Calculated properties

r2SCAN+rVV10 gives LaGa2P3 [Imm2] a volume of 22.8 Å³ per atom.
PET-OMAD-S (machine-learned potential) gives monoclinic tantalum oxide Ta2O5 [C2/m, monoclinic] (at p = 12 GPa) a volume of 12.7 Å³ per atom. As measured, Ta2O5 (Pmmm) at ambient pressure has a volume of 12.73 Å³/atom (diffraction).
DFT (PBEsol) gives monoclinic Ag2CuIn4 intermetallic [C2/m, monoclinic] (at p = 1 GPa) a volume of 20.2 Å³ per atom.
r2SCAN+rVV10 gives tetragonal silver manganese aluminum telluride AgMn2AlTe4 [I-4, tetragonal] a volume of 30.5 Å³ per atom.